Measurements on unstrained Cu2ZnSnS4 (kesterite, I-4) find a density of 4.6 g/cm³ (X-ray density from cell and atomic weights, approximate). Within hybrid DFT (HSE06), CZTS (space group Pmn2_1, No. 31) (+2.4% equibiaxial strain in (010)) is found to have a lattice parameter a of 7.835 Å, a cell parameter along the b axis of 6.546 Å, a c of 6.482 Å, a density of 4.390 g/cm3, an average nearest-neighbor distance ⟨dNN⟩ of 2.362 Å and a d_min(Cu–first shell) of 2.346 Å.
GaBN2 (space group Aem2, No. 39) was studied in r²SCAN+rVV10, where its lattice parameter a equals 5.811 Å, its cell parameter along the b axis equals 6.116 Å, its c equals 4.792 Å, its density equals 4.233 g/cm3, its average nearest-neighbor distance ⟨dNN⟩ equals 1.552 Å and its d_min(B–first shell) equals 1.454 Å.
NaPoSe2 (space group I4_1/amd, No. 141) was studied in DFT (r2SCAN), where its lattice parameter a equals 6.023 Å, its c equals 11.89 Å, its density equals 6.006 g/cm3, its average nearest-neighbor distance ⟨dNN⟩ equals 2.896 Å and its average distance between Se and its 6 nearest neighbours equals 3.000 Å.
A Ge substitutional on Si in SiWO5 (space group C2/c, No. 15) (1 out of 4) was studied in DFT (r2SCAN), where its lattice parameter a equals 7.483 Å, its cell parameter along the b axis equals 7.447 Å, its c equals 7.358 Å, its mean dopant–neighbour distance over the 4 closest atoms equals 1.734 Å and its ΔV/V (per-atom volumes) equals 1.290 %.
Within DFT (r2SCAN), Pb2NbTaO6 (space group P4/mmm, No. 123) (at p = 12 GPa) is found to have a lattice parameter a of 3.986 Å, a c of 7.980 Å, a density of 10.27 g/cm3, an average nearest-neighbor distance ⟨dNN⟩ of 2.145 Å, a d_min(O–first shell) of 1.973 Å and a longest O bond length in the first coordination shell of 2.017 Å.
Within DFT (r2SCAN), RbNaTlBi (space group R3m, No. 160) is found to have a lattice parameter a of 5.308 Å, a c of 19.20 Å, a density of 5.548 g/cm3, an average nearest-neighbor distance ⟨dNN⟩ of 3.335 Å and a minimum interatomic distance of 3.074 Å.
Be2HgZnTe4 (space group P3m1, No. 156) was studied in hybrid DFT (HSE06), where its lattice parameter a equals 4.208 Å, its c equals 14.10 Å, its density equals 6.101 g/cm3 and its average nearest-neighbor distance ⟨dNN⟩ equals 2.541 Å.
Within DFT (r2SCAN), Ba7Au2In2 (space group C2/m) is found to have a lattice parameter a of 9.211 Å, a cell parameter along the b axis of 12.87 Å and a c of 8.166 Å.
ordered Mg0.75Cd0.25O (space group Cmmm, No. 65) (at p = 5 GPa) was studied in DFT (r2SCAN), where its lattice parameter a equals 6.129 Å, its cell parameter along the b axis equals 8.633 Å, its c equals 3.038 Å, its density equals 5.151 g/cm3, its average nearest-neighbor distance ⟨dNN⟩ equals 2.109 Å and its d_min(Cd–first shell) equals 2.250 Å.
In experiments on PrVO3 (Pm-3m), a = 3.89 Å (diffraction). In experiments on PrVO3 (perovskite, Pnma), the density is 6.759 g/cm³ (from unit-cell volume). PrVO3 (space group Pm-3m, No. 221) was studied in DFT (PBEsol), where its lattice parameter a equals 3.805 Å, its density equals 7.231 g/cm3 and its average nearest-neighbor distance ⟨dNN⟩ equals 2.060 Å.
In experiments on Li2In2SiSe6 (Cc), a = 12.621, b = 7.379, c = 12.58 Å (single crystal, 296 K, single-crystal diffraction, on the paper's own axes). Within DFT (r2SCAN), Li2In2SiSe6 (space group Cc, No. 9) is found to have a lattice parameter a of 12.756 Å, a cell parameter along the b axis of 7.451 Å and a ∠(a, c) of 109.71 °.
Within DFT (r2SCAN), In5N3As2 (space group I4/mmm) (at 9 GPa) is found to have a lattice parameter a of 3.580 Å, a c of 24.91 Å, a density of 7.968 g/cm3, an average nearest-neighbor distance ⟨dNN⟩ of 2.335 Å, a d_min(N–first shell) of 2.155 Å and a longest N bond length in the first coordination shell of 2.531 Å.